According to DFT (r2SCAN), MgPt2Al [Fm-3m, #225] has an absorption of a small sphere in water (400 to 700 nm) of 26 μm²/μm³ and an absorption of a small sphere in water (700 to 1350 nm) of 3.5 μm²/μm³. At the DFT (r2SCAN) level, Na4RuH6 [R-3c, #167] shows an electron Frohlich coupling of 3.07, an electron polaron binding of 147 meV, a hole Frohlich coupling of 12.6 and a mean longitudinal polar phonon of 46 meV. According to DFT (r2SCAN), In_Cd–H_i in cubic cadmium telluride has a metastable transition level above valence band (+2/+1) of 0.74 eV and a metastable transition level above valence band (+1/0) of 0.17 eV. At the MACE-MPA-0 (machine-learned potential) level, K3NbO4 [Imm2, #44] (remark: without LO-TO splitting) shows a highest zone-center phonon frequency of 794 cm⁻¹. At the r²SCAN+rVV10 with HSE06 band edges level, the point defect Na_K in K6Na3GaSb4 [P63/mmc, #194] (under the most favorable growth conditions for the defect) (remark: further charges may be stable) shows a formation energy with Fermi level at valence band top (charge +1) of 0.03 eV, a formation energy with Fermi level at valence band top (charge 0) of 0.17 eV and a formation energy with Fermi level at valence band top (charge -1) of 1.65 eV. At the r²SCAN+SOC level, LuAl [Pm-3m, #221] shows a formation energy of -0.43 eV per atom. At the DFT (r2SCAN) level, MgAgSn [I4/mmm, #139] shows an electrons per atom (filled shells, Ag 4d) of 9.9, a band centre from the Fermi level (filled shells, Ag 4d) of -5.26 eV, an electrons per atom (filled shells, Sn 5s) of 1.7, a band centre from the Fermi level (filled shells, Sn 5s) of -7.04 eV, an electrons per atom (filled shells, Sn 5p) of 2.9 and a band centre from the Fermi level (filled shells, Sn 5p) of -2.93 eV. At the r²SCAN+U level, Mn4OF8 [Cc] shows a mean Bader basin volume (Mn) of 9.5 Å³, a mean Bader basin volume (O) of 14.2 Å³ and a mean Bader basin volume (F) of 15.0 Å³. According to r²SCAN+rVV10, BaSrAs2 [P-62m] has a bulk over shear modulus of 2.02, a longitudinal sound speed of 3.79 km/s, a transverse sound speed of 2.07 km/s, a mean sound speed of 2.31 km/s, a Debye temperature of 214 K and a minimum lattice thermal conductivity of 0.43 W/(m K). According to r²SCAN+SOC, B2 TiAu [Pm-3m] has a density of states within about 0.2 eV of the Fermi level of 0.802 states/eV per atom, a largest spin moment on one atom of 0.813 μB and a largest orbital moment on one atom, in size of 0.026 μB. When TiAu (Pmma) is measured, the ordered moment is 0.15 μB (for Ti, at 2 K, by neutron diffraction, on a polycrystal). According to DFT (r2SCAN), PdZrF6 [Fm-3m, #225] has a net magnetic moment of 0.00 μB per atom. At the r²SCAN+U level, ZnNi2SbO6 [R3, #146] shows a net spin moment (with spin-orbit coupling) of 3.00 μB per formula unit. At the DFT (r2SCAN) level, amorphous W68Y20Al12 (remark: a learned potential made the glass; the alloy has partly unmixed) shows a density of 12.6 g/cm³. According to hybrid DFT (HSE06), Ba3In2O5Se [P4/mmm, #123] has an electronic permittivity of 4.54, a refractive index of 2.13, a birefringence of 0.011, a reflectance below the gap of 0.130 and an electronic polarisability of 27.0 Å³ per formula unit. At the DFT (r2SCAN) level, Fe3GaGe2 [P6/mmm, #191] shows a highest mode slope of 5.1 cm-1/GPa, a highest mode Gruneisen parameter of 2.05, a least Gruneisen parameter of modes from 50 cm-1 of 0.0 and a bulk modulus of 127 GPa. At the DFT (r2SCAN) level, a random alloy of Cd0.367Mg0.633CN2 [R-3m] shows a volume of 11.7 Å³ per atom. At the DFT (r2SCAN) level, HfNb(PO4)3 [R3c, #161] shows an electrons per atom (filled shells, O 2p) of 5.0 and a band centre from the valence band top (filled shells, O 2p) of -2.80 eV. According to TM, the (100) surface of HfMn2P2 [I4/mmm] (7.6 Å film) (remark: doubtful: it includes the strain energy of another functional's geometry) has a surface energy of 2.76 J/m². At the DFT (r2SCAN) level, the random-alloy phase of Pd0.143Mg1.857Si [Fm-3m, #225] shows a formation energy of -0.19 eV per atom. At the DFT-PBEsol level, HfCoCuSi2 [I-4m2, #119] (same cell size and shape as HfRhCuSi2) shows a lowest optical phonon at the zone centre (negative if imaginary) of 109.2 cm⁻¹. At the r²SCAN+D3(BJ) level, Ti2S3Te [P3m1] (at 4 GPa) shows a change in volume of -8.094 %. At the r²SCAN shifted to the HSE06 gap level, KSm(SO4)2 [P-1, #2] shows a refractive index at 589 nm (at 22° from b) of 1.64, a refractive index at 589 nm (at 43° from a) of 1.65 and a refractive index at 589 nm (at 46° from c) of 1.66. According to r²SCAN with spin–orbit coupling, mobile electrons in TaFeP [Pnma, #62] (remark: The undoped crystal's own electrons and holes change the coefficient by 10 μV/K or more up to 10²¹ per cm³ at 300 K, up to 10²¹ at 600 K and up to 10²¹ at 900 K, and the second set's often at heavier doping and lower temperature too. Those values hang on the overlap, and on giving electrons and holes the same relaxation time. r2SCAN can close a real gap. HSE06 gives these bands no gap) has a highest power factor over relaxation time (300 K) of 0.14 ×10¹⁰ W/(m K² s), a highest power factor over relaxation time (600 K) of 0.23 ×10¹⁰ W/(m K² s) and a highest power factor over relaxation time (900 K) of 0.27 ×10¹⁰ W/(m K² s). According to DFT (r2SCAN), Y4MgZn3 [Pmmm, #47] has an interband ε2 (3 eV) of 13 and an interband ε2 (5 eV) of 4.6.